DFT results

Calculations on tetragonal CoLa4Sb2 (I4/mmm, #139) with r²SCAN+rVV10 yield a density of states at the Fermi level of 0.75 per eV per atom. With DFT-r2SCAN, we obtain for TiMn (Pm-3m) a Drude plasma frequency of 4.98 eV, a root-mean-square Fermi velocity of 3.91 ×10⁵ m/s, a resistivity–mean free path product (ρλ) of 8.23 ×10⁻¹⁶ Ω m² and a current spin polarization of -54 %. Calculations on ZrTe3 (P21/m) with r²SCAN + spin-orbit coupling (remark: The undoped crystal's own electrons and holes change the coefficient by 10 μV/K or more up to 10²¹ per cm³ at 300 K, up to 10²¹ at 600 K and up to 10²¹ at 900 K, and the second set's often at heavier doping and lower temperature too. Those values, of which some even have their sign reversed, hang on the overlap, and on giving electrons and holes the same relaxation time. r2SCAN can close a real gap. HSE06 gives these bands no gap) yield an undoped Seebeck coefficient at 300 K of -19 μV K⁻¹, an undoped Seebeck coefficient at 600 K of -35 μV K⁻¹ and an undoped Seebeck coefficient at 900 K of -46 μV K⁻¹. Calculations on monoclinic CMnMoSi2Y2 (Cm, #8) with DFT-r2SCAN yield an Y 4d PDOS at E_F (states/eV/Y atom) of 0.54, a Mo 4d PDOS at E_F (states/eV/Mo atom) of 0.70, a Mn 3d PDOS at E_F (states/eV/Mn atom) of 0.64, a Si 3p PDOS at E_F (states/eV/Si atom) of 0.15 and a C 2p PDOS at E_F (states/eV/C atom) of 0.095. With DFT-r2SCAN, we obtain for hexagonal cobalt monogermanide (P63/mmc, #194) a bandwidth of hyperbolic dispersion of 0.00 eV and an average imaginary part of the interband relative permittivity (800–2500 nm) of 31. With r²SCAN+U+rVV10 shifted to the HSE06 gap, we obtain for monoclinic Cl5CuMnRb (C2/c, #15) a zero-frequency electronic refractive index of 2.17, a high-frequency dielectric constant of 4.72, an optical constant n at 589 nm of 1.64, a long-wavelength Δn of 0.452, a double refraction for 589 nm light of 1.274 and an absorption threshold for vertical transitions at α = 1 μm⁻¹ of 1.32 eV. With DFT-r2SCAN, we obtain for monoclinic AgY5 (C2/m, #12) an elastic constant C11 of 84.6 GPa, an elastic constant C12 of 25.4 GPa, an elastic constant C13 of 22.7 GPa, an elastic constant C22 of 88.5 GPa, an elastic constant C23 of 28.9 GPa and an elastic constant C33 of 65.7 GPa. Calculations on W_Ti at the TiC(111)/4H-SiC(000-1) interface (areal density 0.76 × 10¹⁴ cm⁻²) with DFT-r2SCAN (remark: an idealized interface; this method failed its lab check on Si and Ge) yield a segregation energy from bulk TiC of 0.39 eV and a change in the conduction-band Schottky barrier with dopant segregation (doped − undoped) of 0.04 eV. Calculations on tetragonal InLa5Si2 (I4/mcm, #140) with DFT-r2SCAN yield a volume magnetization μ_0M of 0.008 T and a spin polarisation P(E_F) of 45 %. Calculations on orthorhombic Ge3In8Sr3 (Immm, #71) with DFT-r2SCAN yield a C_abs/V of a small sphere in water (400–700 nm) of 12 μm²/μm³ and a C_abs/V of a small sphere in water (700–1350 nm) of 3.7 μm²/μm³. Calculations on tetragonal Hf2Si2Zr (P4/mbm, #127) with DFT-r2SCAN yield an elastic constant C11 of 305 GPa, an elastic constant C12 of 59.0 GPa, an elastic constant C13 of 96.0 GPa, an elastic constant C33 of 200 GPa, an elastic constant C44 of 117 GPa and an elastic constant C66 of 93.2 GPa. Calculations on the ZnMgTe (Zn content 81.25%)/aluminum antimonide interface grown on GaSb(110) with HSE06 + spin-orbit coupling yield an E_v(Zn0.8125Mg0.1875Te) - E_v(AlSb) of -0.584 eV, a calculated bandgap of Zn0.8125Mg0.1875Te of 2.085 eV and a calculated bandgap of AlSb of 1.433 eV. With DFT-r2SCAN, we obtain for tetragonal IrPt3Zn4 (P4/mmm, #123) a calculated E_g of 0.00 eV. With DFT-r2SCAN, we obtain for orthorhombic magnesium indate (Imma, #74) a static dielectric constant ε_0 of 10.2. With DFT-PBEsol, we obtain for monoclinic AgMoTaW (Pm, #6) a bulk modulus B of 215 GPa. With r²SCAN and r²SCAN+rVV10, we obtain for rhombohedral Br9Cs3Ho2 (R-3c, #167) a static dielectric constant ε_0 of 6.8. Calculations on a random substitutional alloy of Hf0.938Cr0.062O2 (P21/c, #14) with DFT-r2SCAN yield a mixing enthalpy ΔH_mix of 16.3 meV atom⁻¹, a mixing enthalpy interaction parameter of 0.836 eV per shared site, a net magnetic spin moment μ_spin of 0.04 μB/atom, a theoretical density of 9.85 g/cm^3 and a V/V_Vegard − 1 of 0.2 %. With r²SCAN+U, we obtain for brackebuschite (HMnO9Pb2V2) an elastic constant C44 of 30.9 GPa, an elastic constant C55 of 28.2 GPa, an elastic constant C66 of 35.3 GPa, an elastic constant C15 of -16.7 GPa, an elastic constant C25 of -4.9 GPa and an elastic constant C35 of -0.5 GPa. With r²SCAN+rVV10, we obtain for Nb3B2 (100) [P4/mbm] on a cobalt disilicide (111) [Fm-3m] substrate an interfacial work of separation of 4.42 J m⁻², a minimum interfacial distance of 2.01 Å and a work function of Nb3B2 minus that of CoSi2 of -1.75 eV. Calculations on orthorhombic Nb4Ta4Ti (Fmmm, #69) with DFT-r2SCAN yield a theoretical density of 11.77 g/cm^3, an average nearest-neighbor distance of 2.837 Å, a lattice parameter a of 4.650 Å, a lattice parameter b of 9.886 Å, a lattice constant c of 14.03 Å and an avg. distance from Ta to its 8 NNs of 2.860 Å. Calculations on CGeTi2 MAX phase (P63/mmc, #194) with DFT-r2SCAN yield an energy below which phonons contribute half of the electrical resistivity at 77 K of 12 meV. With DFT-r2SCAN, we obtain for a neutral vacant zinc site in orthorhombic CaRhZn2 (Pnma, #62) (Zn-rich limit) an E_f of 1.42 eV. Calculations on the XPS Ru 3d5/2 signal of FeSi-type ruthenium monosilicide (P213, #198) with DFT-HSE06 yield an electron binding energy with the valence band edge E_v taken as zero of 278.30 eV. With DFT-r2SCAN, we obtain for monoclinic Mg2Sr2Zn3 (C2/m, #12) a Sr-site V_zz of 2.77 ×10²¹ V/m², an asymmetry parameter of the electric field gradient at Sr of 0.18, a size of the Sr NMR quadrupolar coupling C_Q of 20.4 MHz, a max. NQR freq. (Sr) of 3.40 MHz, a Mg-site V_zz of -0.80 ×10²¹ V/m² and an asymmetry parameter of the electric field gradient at Mg of 0.85. Calculations on cubic Ca6O8Zr (Fm-3m, #225) with DFT-r2SCAN yield a dominant Raman mode frequency of 336 cm^-1, a percent of the area under the Raman spectrum due to the strongest band of 41, an absolute Raman scattering efficiency of the strongest line of 20 ×10⁻⁹ per cm per sr, a Raman efficiency summed over all modes of 49 ×10⁻⁹ per cm per sr and an orientationally averaged clamped-ion permittivity of 3.42. Calculations on cubic AsCu3Se4 (P-43m, #215) with DFT (LDA) (remark: doubtful: it includes the strain energy of another functional's geometry) yield a formation energy per atom of -0.10 eV/atom. Measurements on AsCu3Se4 (I-42m) find a formation enthalpy of -146.3 kJ/mol, or -0.1895 eV/atom (powder, 298 K, EMF). With r²SCAN+rVV10, we obtain for tetragonal CoCu8IrNi2 (I4/mmm, #139) a calculated E_g of 0.00 eV. Calculations on half-Heusler ZrNiSn (F-43m) with Boltzmann equation in r²SCAN yield a Wigner coherence term as a fraction of the total lattice thermal conductivity at 300 K (r2SCAN, Boltzmann transport) of 0.68 %, a max-to-min anisotropy ratio of the phonon thermal conductivity at 300 K from r²SCAN BTE calculations of 1.00, a r2SCAN BTE phonon thermal conductivity κ_ph in the direction of poorest heat conduction at 300 K of 17.87 W m-1 K-1, a r2SCAN BTE mode-averaged phonon linewidth normalized by frequency at 300 K of 0.53 % and a Tr(κ_L)/3 (r2SCAN, T = 300 K) of 17.9 W m-1 K-1. When it is measured, the thermal conductivity is 10 W/(m K) (half-Heusler, lattice part, approximate). With DFT-HSE06, we obtain for La on Sn's site in rutile SnO2 (P42/mnm) (remark: further charges may be stable) a charge-state transition level (+/0) referenced to the VBM of 0.32 eV, a charge-state transition level (+/0) under the CBM of 2.52 eV, a charge-state transition level (0/-) referenced to the VBM of 0.62 eV and a charge-state transition level (0/-) under the CBM of 2.22 eV. With DFT-PBEsol, we obtain for a neutral aluminum antisite on the phosphorus site (site 4 of 6) in trigonal AlB2P3 (P3m1, #156) (vs. pure elements, 36 atoms/cell) an E_f of 1.77 eV. With r²SCAN+rVV10, we obtain for C10H10N2 (P21) an average electron effective mass of 17.00 m₀. Calculations on rhombohedral Ba3O8PuSr3 (R-3m, #166) with DFT-r2SCAN yield a modulus of the Pu atomic spin moment with SO coupling of 3.38 μB and a net spin moment with SOC of 3.84 μB per formula unit.